crystal	space group	system	theory	remark	result	experimental value
lanthanum iron nitride (La₂FeN₃)	C2/c, monoclinic	-	r²SCAN	-	E above hull 0.0 meV per atom; cohesive energy 5.68 eV per atom; theoretical density 6.85 g cm⁻³	-
GaAlN2	I-42d	-	r²SCAN	-	unit-cell edge length a 4.434 Å; c-axis length 8.877 Å; theoretical density 4.747 g cm⁻³; average nearest-neighbour interatomic distance 1.904 Å	-
lithium niobium oxide (LiNbO₂)	P6₃/mmc, hexagonal	-	r²SCAN	-	unit-cell edge length a 2.903 Å; c-axis length 10.42 Å; theoretical density 5.760 g cm⁻³; average nearest-neighbour interatomic distance 2.116 Å	a = 2.9, c = 10.46 Å (experimental value quoted from earlier work)
zirconium sulfide (ZrS₂)	P6₃mc, hexagonal	+2% strain applied along the [112̄0] axis	rVV10	-	E(ε) − E(0) 3.388 meV per atom; uniaxial normal stress (compression negative) 2.295 GPa	-
BaGaB₄O₈(OH)·H₂O	P1̄, triclinic	-	r²SCAN	-	DOS effective mass md* of the conduction band 0.55 m_0; Nc at 300 K 1e+19 cm⁻³; energy separation between the two lowest conduction bands 1.48 eV; mh* 8.3 m_0; hole density-of-states effective mass 8.9 m_0; valence band effective density of states Nv at 300 K 6.7e+20 cm⁻³	-
AuAsS	Pca2₁, orthorhombic	-	r2SCAN+rVV10 and r2SCAN	-	max. longitudinal piezo coefficient e 0.32 C/m2; highest longitudinal piezoelectric charge constant d 3.5 pC/N; max. shear d coefficient 8.4 pC/N; magnitude of the hydrostatic piezoelectric coefficient dh 2.5 pC/N; maximum longitudinal piezoelectric voltage coefficient g33* 25.5 mV m/N; maximum k_t² 0.4 %	-
intermetallic TiW₄	I4/m, tetragonal	(101) surface plane, t_film = 8.6 Å	LDA	doubtful: it includes the strain energy of another functional's geometry	γ_surf 4.04 J/m2	-
SnPo	P2₁3, cubic	-	r²SCAN	-	net magnetic moment μ 0.00 μ_B/atom	-
cobalt copper silicide (Co₂CuSi₂)	P4/mbm, tetragonal	-	r²SCAN	-	avg. Bader vol. (Co) 11.4 Å³; avg. Bader vol. (Cu) 11.4 Å³; avg. Bader vol. (Si) 10.5 Å³	-
Ca3MgN2	C2/m	-	r2SCAN+rVV10	-	volume-specific absorption cross-section σ_abs/V of a small sphere in H₂O (400–700 nm) 13 μm²/μm³; volume-specific absorption cross-section σ_abs/V of a small sphere in H₂O (700–1350 nm) 18 μm²/μm³	-
strontium lanthanum oxide (Sr₂La₂O₅)	Cmcm, orthorhombic	-	the RPA on formation and cohesion (on r2SCAN's orbitals)	-	random-phase-approximation (RPA) formation energy -3.28 eV per atom	-
HgCd₃S₃Te	Pmm2, orthorhombic	-	r2SCAN+SOC	-	volume per atom 27.6 Å^3/atom	-
tetragonal rutile SnO₂	-	r²SCAN-relaxed geometry	QSGW	-	computed bandgap 4.62 eV	band gap 3.6 eV (tetragonal)
titanium zinc nitride (Ti₄ZnN₂)	Cmcm, orthorhombic	(130) surface plane, outermost layer Zn, subsurface 3 Ti	r²SCAN	-	mean tensile surface stress (τ11 + τ22)/2 2.8 N/m	-
thorium neptunium nitride (Th₂NpN₅)	C2/c, monoclinic	-	r2SCAN shifted to the HSE06 gap with spin–orbit coupling	-	computed optical absorption onset relative to Eg 0.00 eV; photon energy at which the direct absorption coefficient reaches 10 μm⁻¹ 2.45 eV; optical absorption coefficient for vertical transitions at a wavelength of 589 nm 9.2 per μm; ideal solar cell efficiency for a 0.5 μm thick absorber with direct absorption only 28.4 %	-
CuLaOSe	P4/nmm, tetragonal	p-type carriers	HSE06 with spin–orbit coupling	-	maximum S²σ/τ at 300 K 6.4 ×10¹⁰ W/(m K² s); maximum S²σ/τ at 600 K 19 ×10¹⁰ W/(m K² s); maximum S²σ/τ at 900 K 32 ×10¹⁰ W/(m K² s)	-
Mg3Al2P4	C2/c	at 6 GPa	PBEsol	-	50th-percentile optical transition energy 4.285 eV	-
SiC(110) (F4̄3m) on tetragonal CuBSe₂(101)	-	-	r2SCAN+rVV10	-	work of separation (WoS) 1.65 J/m2; shortest nearest-neighbour distance across the interface 1.96 Å; interface dipole potential 0.49 eV	-
Al₄PAs₂Sb	P4̄2m, tetragonal	+1.2% strain applied along the [110] axis	r²SCAN	-	lowest zone-center optical phonon frequency (negative if imaginary) 93.64 1/cm; lattice thermal conductivity at 300 K, averaged over x, y and z 44.20 W/(m K); in-plane (⊥ c) lattice thermal conductivity at 300 K 43.51 W/(m K); κL along the c axis at 300 K 45.58 W/(m K); directionally averaged lattice thermal conductivity at 300 K without isotope scattering 45.28 W/(m K)	-
Mo₂SeTe₃	C2/m, monoclinic	two-dimensional structure, 1L	vdW-DF-C09	-	cleavage energy Ecl 0.44 J/m2	-
C7H3AgN2O2S	P21/c	-	r2SCAN+rVV10	-	electron effective mass 3.10 m_0	-
Li4MnPtO6	C2	-	r2SCAN with spin–orbit coupling	-	spin part of the magnetisation 0.33 T	-
lead magnesium tin telluride (Pb₂MgSnTe₄)	P2/m, monoclinic	-	PBEsol	-	lowest zone-center optical phonon frequency (negative if imaginary) 29.42 1/cm	-
Al₂CuIr₂Ti₂Mg	P4̄m2, tetragonal	-	r²SCAN	-	unscreened Drude plasma energy 2.60 eV; lowest bare plasma energy over all polarisations 2.42 eV; lowest plasmon frequency 17.77 eV; solar absorptivity of the opaque material 52 %; T_lum (film thickness 10 nm) 16 %; hyperbolic bandwidth 0.00 eV	-